Q: What does r2SCAN+rVV10 give for Cs3InAs2 (Ibam)?
A: The electron DOS effective mass is 0.21 mₑ, the N_C (300 K) is 2.4e+18 per cm³, the energy of the next conduction band above the lowest one is 0.80 eV, the effective mass of a hole (m*_h) is 1.9 mₑ, the hole density-of-states effective mass is 3.1 mₑ and the effective DOS N_v (T = 300 K) is 1.4e+20 per cm³.

Q: What does r2SCAN give for MgGaSb (Pnma)?
A: The R(450 nm) is 64 %, the R(550 nm) is 66 %, the R(633 nm) is 63 % and the R(650 nm) is 62 %.

Task: estimate the r2SCAN+rVV10 with HSE06 band edges result for Zn on Se's site in Mg4ZnSe5 (R3m) (site 3a at 0 0 0.95) (remark: further charges may be stable).
Answer: (0/2+) level relative to the valence band maximum 2.04 eV and (0/2+) level's depth below the conduction band minimum 1.01 eV

Q: What does r2SCAN + spin-orbit coupling give for tetragonal ScMnAl5 intermetallic (P4/mmm, no. 123)?
A: The MCA constant is 0.16 MJ/m³ and the E_MAE is 0.12 meV per magnetic atom.

Task: estimate the r2SCAN result for monoclinic Sr5Rh2Zn5 intermetallic (C2/m, no. 12).
Answer: bulk modulus 32 GPa

Q: What does HSE06 + spin-orbit coupling give for n-type carriers in orthorhombic strontium peroxide (Pnma, no. 62)?
A: The Seebeck coefficient at 600 K and a carrier concentration of 1e+18 cm⁻³ is -652 μV K⁻¹, the Seebeck coefficient at 600 K and a carrier concentration of 1e+19 cm⁻³ is -454 μV K⁻¹, the Seebeck coefficient at 600 K and a carrier concentration of 1e+20 cm⁻³ is -262 μV K⁻¹ and the Seebeck coefficient at 600 K and a carrier concentration of 1e+21 cm⁻³ is -99 μV K⁻¹.

Q: What does rev-vdW-DF2 give for monoclinic sulfur (P21/c, no. 14) (4 GPa)?
A: The volume is 20.0 Å³/atom.
Measurements on S (P21/c) at ambient pressure find a volume of 24.30 Å³/atom (diffraction).

Task: estimate the r2SCAN result for orthorhombic MgVSiO4 (Cmcm, no. 63).
Answer: largest atomic magnetic moment 2.23 μ_B, μ_0M_s 0.00 T and energy of the lowest non-ferromagnetic order relative to the ferromagnetic state -105 meV per magnetic atom

Task: estimate the r2SCAN+U result for orthorhombic yttrium iron iridium oxide Y2FeIrO7 (Imma, no. 74).
Answer: Ir–O nearest-neighbor distance 1.95 Å, Fe–O nearest-neighbor distance 2.00 Å and Y–O nearest-neighbor distance 2.19 Å

Task: estimate the r2SCAN result for cubic ordered Ba0.25Sr0.75F2 (Pm-3m, no. 221).
Answer: mass-specific isochoric heat capacity at 298 K 0.495 kJ/(kg K)

Task: estimate the r2SCAN result for omeiite (OsAs2).
Answer: rms atomic displacement of osmium per Cartesian direction at 298 K 0.048 Å and rms atomic displacement of arsenic per Cartesian direction at 298 K 0.056 Å

Q: What does r2SCAN+rVV10 with HSE06 band edges give for InSb(110) on top of NiF2(110)?
A: The valence-band edge of the film above that of the substrate is 3.52 eV and the conduction-band edge of the film above that of the substrate is -2.38 eV.